* Zr5Ru4Zn in P4/mmm, #123: DFT-r2SCAN plasma energy 2.69 eV, r.m.s. Fermi speed 5.23 ×10⁵ m/s, figure of merit ρ_0λ 39.1 ×10⁻¹⁶ Ω m², lowest free-carrier plasma energy 1.80 eV, maximum plasma frequency 3.04 eV, ρ_0λ along the best axis 32.2 ×10⁻¹⁶ Ω m²
* Bi2O2Se(112) (I4/mmm)/Ag4SiO4(111) (P4_2/n) heterojunction: r²SCAN+rVV10 with HSE06 band edges valence band lineup (Bi2O2Se measured from Ag4SiO4) 0.201 eV
* BaFe(CO3)2 in P-1, #2: r²SCAN+U (remark: has imaginary modes) phonon ω_min (imaginary modes negative) -66 cm-1, largest phonon frequency in the Brillouin zone 1565 cm-1, highest Γ-point LO phonon wavenumber 1565 cm-1
* AlB2-type CrB2: DFT-HSE06 elastic constant C33 394 GPa, elastic constant C44 169 GPa, elastic constant C66 271 GPa [measured: C33 343.3 GPa (single crystal, 300 K, rectangular parallelepiped resonance), C44 143.1 GPa (single crystal, 300 K, rectangular parallelepiped resonance), C66 233.2 GPa (single crystal, 300 K, rectangular parallelepiped resonance)]
* Sr3Al2SbO9 in P-3m1, #164: DFT-r2SCAN Fermi-level density of states g(E_F) in the presence of SOC 0.23 per eV per atom
* BaCa2OsO6(O2) in P-1, #2: DFT-r2SCAN DOS effective mass m_d* of the conduction band 1.3 m_0, effective density of states in the conduction band at room temperature 3.8e+19 cm⁻³, energy offset of the second conduction band from the first 0.34 eV, hole eff. mass 2.1 m_0, m_dh* 3.6 m_0, effective DOS N_v (T = 300 K) 1.7e+20 cm⁻³
* Pd2Pt6Al in P4_2/mnm, #136: DFT-r2SCAN product of resistivity and electron mean free path along the least favourable axis 9.39 ×10⁻¹⁶ Ω m²
* (NH4)3Al2(PO4)3 in C2/c: DFT-r2SCAN formation energy -1.67 eV atom⁻¹
* Sr2BiSe4 in Pbam, #55: r²SCAN+rVV10 ε_2^inter(0.5 eV) 9.5, ε_2^inter(0.75 eV) 12, ε_2^inter(1 eV) 8.8, ε_2^inter(1.25 eV) 5.2, ε_2^inter(1.5 eV) 2.7, ε_2^inter(2 eV) 1.4
* ScTaO4 in C2/c, #15, n-type carriers: HSE06 with spin–orbit coupling Seebeck coefficient at room temperature and a carrier concentration of 1e+18 cm⁻³ -610 uV/K, Seebeck coefficient at room temperature and a carrier concentration of 1e+19 cm⁻³ -413 uV/K, Seebeck coefficient at room temperature and a carrier concentration of 1e+20 cm⁻³ -223 uV/K, Seebeck coefficient at room temperature and a carrier concentration of 1e+21 cm⁻³ -91 uV/K
* Mg2CoV2O8 in Cmce: r²SCAN+U vibrational free energy at 50 K 76 meV per atom, vibrational free energy at 100 K 75 meV per atom, vibrational free energy at 200 K 68 meV per atom, vibrational free energy at 298 K 55 meV per atom, vibrational free energy at 600 K -21 meV per atom, vibrational free energy at 1000 K -175 meV per atom
* Ca3Mg3InGa2 in P-62m: DFT-r2SCAN number of 4p electrons per gallium atom in filled states 3.4, Ga 4p-band center vs. E_F (occupied states) -1.20 eV